hexagonal La6RuBi2 [P-62m, hexagonal] / r2SCAN+rVV10 / formation energy relative to the convex hull 50 meV atom⁻¹ / E_coh 4.81 eV/atom / N(E_F) 0.75 per eV per atom / γ_band 16.02 mJ/(mol K²) / density 7.84 g/cc / SOC-corrected formation energy -0.673 eV/atom
A-site-ordered perovskite DyCu3Mn4O12 / r2SCAN+U / formation energy relative to the convex hull 9 meV atom⁻¹ / N(E_F) 0.17 per eV per atom / γ_band 8.0 mJ/(mol K²) / density 6.66 g/cc / total magnetic moment μ_tot excluding 4f electrons 10.00 μB per formula unit
cotunnite-type PbBr2, at 2 GPa / PET-OMAD-S (machine-learned potential) / lowest q = 0 optical phonon frequency ν_opt (minus sign if imaginary) 21.23 1/cm / average linear CTE at 300 K 20.30 10⁻⁶/K / overall Grueneisen parameter (T = 300 K) 1.472 / molar heat capacity at constant pressure and 300 K 75.63 J/(mol K) / 298.15 K entropy 151.89 J/(mol K); vs measured: PbBr2 (Pnma) at ambient pressure: heat capacity 81.3 J/(mol K) (323 K), standard entropy 161.5 J/(mol K) (298.15 K, evaluated compilation)
tetragonal Sc9Co4Ga2Si [P4/mmm, tetragonal] / r2SCAN, harmonic / upper bound over lower bound of the lowest forbidden phonon frequency range (DFT-r2SCAN, 1 if there is none) 1 / vibrational zero-point energy at the r²SCAN level 33.0 meV atom⁻¹ / vib. entropy (298 K, r2SCAN) 498 J/(mol K)
a-C59H20Si11O10 (ρ = 2.711 g/cm³) / r2SCAN+rVV10 (remark: a learned potential made the glass; the glass is under strong stress) / phonon contribution to the entropy at 300 K 0.740 k_B per atom / phonon zero-point energy 182 meV atom⁻¹
orthorhombic Fe5Si [Cmmm, orthorhombic] / r2SCAN / formation energy relative to the convex hull 30 meV atom⁻¹ / E_coh 4.79 eV/atom / N(E_F) 0.56 per eV per atom / γ_band 7.86 mJ/(mol K²) / density 7.36 g/cc
cubic Cs4NaU3O12 [Im-3m, cubic] / r2SCAN / formation energy relative to the convex hull 41 meV atom⁻¹ / E_coh 5.49 eV/atom / N(E_F) 0.48 per eV per atom / γ_band 22.6 mJ/(mol K²) / density 6.86 g/cc / SOC-corrected formation energy -2.821 eV/atom
Mg2AlTaN4 [Pmn21] / r2SCAN / Cv (T = 50 K) 12.8 J/(mol K) / Cv (T = 100 K) 41.6 J/(mol K) / Cv (T = 200 K) 99.2 J/(mol K) / Cv (T = 298 K) 136.8 J/(mol K) / Cv (T = 600 K) 179.2 J/(mol K) / Cv (T = 1000 K) 192.0 J/(mol K)
orthorhombic MgBe2Se3 [Cmc21, orthorhombic] / r2SCAN, harmonic, at constant volume / C_v (r2SCAN, harmonic, T = 298 K) 126.6 J/(mol K)
orthorhombic YPd6In5 [Cmmm, orthorhombic] / r2SCAN / formation energy relative to the convex hull 18 meV atom⁻¹ / E_coh 4.06 eV/atom / N(E_F) 0.33 per eV per atom / γ_band 9.2 mJ/(mol K²) / density 9.98 g/cc
tetragonal Ni2Pt3Zn [P4/mmm, tetragonal] / r2SCAN / formation energy relative to the convex hull 19 meV atom⁻¹ / E_coh 4.92 eV/atom / N(E_F) 0.75 per eV per atom / γ_band 10.62 mJ/(mol K²) / density 15.77 g/cc / SOC-corrected formation energy -0.262 eV/atom
hexagonal HoFe3Cu2 [P6/mmm, hexagonal] / PBEsol+DMFT / Sommerfeld constant 77.64 mJ/(mol K²)
hexagonal La3Pd2AgIn3 [P-62m, hexagonal] / r2SCAN / formation energy relative to the convex hull 0.0 meV atom⁻¹ / E_coh 4.12 eV/atom / N(E_F) 0.58 per eV per atom / γ_band 12.24 mJ/(mol K²) / density 8.07 g/cc
tetragonal RuCuGa2 [P4/mmm, tetragonal] / r2SCAN / formation energy relative to the convex hull 102 meV atom⁻¹ / E_coh 4.19 eV/atom / N(E_F) 0.29 per eV per atom / γ_band 2.76 mJ/(mol K²) / density 9.42 g/cc
amorphous Fe73P18Hf9 / r2SCAN (remark: a learned potential made the glass) / phonon contribution to the entropy at 300 K 3.55 k_B per atom / phonon zero-point energy 38.5 meV atom⁻¹
tetragonal Cu2TlGaSe4 [I-4, tetragonal] / r2SCAN / average linear CTE at 300 K 9.375 10⁻⁶/K / overall Grueneisen parameter (T = 300 K) 1.026 / molar heat capacity at constant pressure and 300 K 192.80 J/(mol K) / 298.15 K entropy 318.24 J/(mol K)
hexagonal MnCu6Al [P-6m2, hexagonal] / r2SCAN / formation energy relative to the convex hull 25 meV atom⁻¹ / E_coh 3.87 eV/atom / N(E_F) 0.30 per eV per atom / γ_band 5.60 mJ/(mol K²) / density 7.88 g/cc
SrAg2Al [P63/mmc] / r2SCAN / formation energy relative to the convex hull 35 meV atom⁻¹ / E_coh 3.04 eV/atom / N(E_F) 0.46 per eV per atom / γ_band 4.36 mJ/(mol K²) / density 5.57 g/cc
trigonal Ni2W2S3Se5 [P3m1, trigonal] / PBEsol+DMFT / Sommerfeld constant 9.37 mJ/(mol K²)
monoclinic Sr3IrO6 [P21/c, monoclinic] / harmonic phonons in HSE06 (as a correction to r2SCAN's, with PBEsol+U's Born charges) / HSE06 vibrational entropy S_vib at 298 K 245 J/(mol K) / HSE06 harmonic constant-volume heat capacity C_V at 298 K 203 J/(mol K) / upper edge divided by lower edge of the lowest-frequency gap in the HSE06 phonon spectrum (set to 1 without a gap) 1.06 / ω_max(Γ) (HSE06, no LO-TO splitting) 756 1/cm / largest imaginary phonon frequency (HSE06, given as negative, 0 if none) 0 1/cm / minimum Γ-point optical mode frequency with the HSE06 hybrid functional (imaginary modes negative) 72 1/cm
orthorhombic Ru5Al6 [Immm, orthorhombic] / r2SCAN / formation energy relative to the convex hull 108 meV atom⁻¹ / E_coh 5.45 eV/atom / N(E_F) 0.62 per eV per atom / γ_band 16.1 mJ/(mol K²) / density 7.07 g/cc
cubic ZrRh7 [Fm-3m, cubic] / r2SCAN / formation energy relative to the convex hull 4 meV atom⁻¹ / E_coh 5.84 eV/atom / N(E_F) 0.86 per eV per atom / γ_band 16.16 mJ/(mol K²) / density 11.69 g/cc
B2 PdIn / r2SCAN / average linear CTE at 300 K 18.85 10⁻⁶/K / overall Grueneisen parameter (T = 300 K) 3.225 / molar heat capacity at constant pressure and 300 K 51.84 J/(mol K) / 298.15 K entropy 89.90 J/(mol K)
amorphous As25S75 / r2SCAN+rVV10 (remark: a learned potential made the glass) / phonon contribution to the entropy at 300 K 4.04 k_B per atom / phonon zero-point energy 39.9 meV atom⁻¹